Computed values

r²SCAN+U gives FeNiMg6O8 [No. 47] (remark: without LO-TO splitting) a maximum zone-center phonon frequency (no LO-TO splitting) of 614 1/cm.

DFT (r2SCAN) gives tetragonal ZrOS (remark: without LO-TO splitting) a maximum zone-center phonon frequency (no LO-TO splitting) of 571 1/cm.

rev-vdW-DF2 gives AlSbSiS [No. 156] (remark: without LO-TO splitting) a maximum zone-center phonon frequency (no LO-TO splitting) of 473 1/cm.

MACE-MPA-0 (machine-learned potential) predicts that Zn2Ni4HfGe [No. 123] (remark: doubtful: it relaxed to a cell whose proportions differ from the given one's by over 8%; without LO-TO splitting) has a maximum zone-center phonon frequency (no LO-TO splitting) of 217 1/cm.

r²SCAN+rVV10 predicts that GaH2(BH4) [C2/c] (remark: without LO-TO splitting) has a maximum zone-center phonon frequency (no LO-TO splitting) of 2531 1/cm.

DFT (r2SCAN) predicts that β-TeO3 (+1% [0001] uniaxial strain) (remark: without LO-TO splitting) has a maximum zone-center phonon frequency (no LO-TO splitting) of 840 1/cm.

hybrid DFT (HSE06) predicts that KIF2 [No. 194] (under biaxial strain of -1.5% in the (10-10) plane) (remark: without LO-TO splitting) has a maximum zone-center phonon frequency (no LO-TO splitting) of 481 1/cm.

DFT (PBEsol) gives Ti3Sr2BaO9 [No. 123] (remark: without LO-TO splitting) a maximum zone-center phonon frequency (no LO-TO splitting) of 766 1/cm.

PET-MAD-S 1.6 (machine-learned potential) predicts that PdHf4 [No. 139] (remark: without LO-TO splitting) has a maximum zone-center phonon frequency (no LO-TO splitting) of 144 1/cm.

PET-OMAD-S (machine-learned potential) predicts that InZnPtBa [No. 160] (remark: without LO-TO splitting) has a maximum zone-center phonon frequency (no LO-TO splitting) of 184 1/cm.

hybrid DFT (HSE06) gives LaAgNiZn [R3m] (remark: without LO-TO splitting) a maximum zone-center phonon frequency (no LO-TO splitting) of 179 1/cm.

optB88-vdW gives Ti3Te5Se [No. 146] (remark: without LO-TO splitting) a maximum zone-center phonon frequency (no LO-TO splitting) of 259 1/cm.

DFT (PBEsol) gives Zn2CaRbKSe4 [No. 8] (remark: without LO-TO splitting) a maximum zone-center phonon frequency (no LO-TO splitting) of 247 1/cm.

PET-OMat-S+D3(BJ) (machine-learned potential) gives C10H6N2O4 [No. 2] (at 3 GPa) (remark: without LO-TO splitting) a maximum zone-center phonon frequency (no LO-TO splitting) of 3232 1/cm.

PET-OMat-S (machine-learned potential) gives Mn3Si2Al [No. 65] (fixed Mn3Ga2Al cell) (remark: without LO-TO splitting) a maximum zone-center phonon frequency (no LO-TO splitting) of 322 1/cm.

DFT (PBEsol) predicts that FeNb2 [No. 140] (remark: without LO-TO splitting) has a maximum zone-center phonon frequency (no LO-TO splitting) of 298 1/cm.

DFT (r2SCAN) predicts that TlCaSbBr2Cl4 [No. 5] (+3% [001] uniaxial strain) (remark: without LO-TO splitting) has a maximum zone-center phonon frequency (no LO-TO splitting) of 240 1/cm.

MACE-MPA-0 (machine-learned potential) predicts that PbSnSSe [P2/m] (-1.6% biaxial strain in the (010) plane) (remark: without LO-TO splitting) has a maximum zone-center phonon frequency (no LO-TO splitting) of 203 1/cm.

hybrid DFT (HSE06) predicts that AuMoZr2 [No. 225] (+3% (001) biaxial strain, out-of-plane dimension fixed) (remark: without LO-TO splitting) has a maximum zone-center phonon frequency (no LO-TO splitting) of 185 1/cm.

Experiment gives GaGeTe (R-3m) a highest zone-centre phonon of 296 cm⁻¹ (alpha, trigonal layered, 300 K, Raman scattering). DFT (r2SCAN) gives GaGeTe [R-3m] (remark: without LO-TO splitting) a maximum zone-center phonon frequency (no LO-TO splitting) of 294 1/cm.

r²SCAN+rVV10 gives In5Cl9 [No. 167] (remark: has imaginary modes; without LO-TO splitting) a maximum zone-center phonon frequency (no LO-TO splitting) of 309 1/cm.

DFT (PBEsol) gives TiSi [P4/mmm] (on the lattice of TiAl) (remark: without LO-TO splitting) a maximum zone-center phonon frequency (no LO-TO splitting) of 270 1/cm.

hybrid DFT (HSE06) predicts that BiScSe [No. 139] (remark: without LO-TO splitting) has a maximum zone-center phonon frequency (no LO-TO splitting) of 226 1/cm.

PBEsol+D4 predicts that Al2NP [P-4m2] (remark: without LO-TO splitting) has a maximum zone-center phonon frequency (no LO-TO splitting) of 637 1/cm.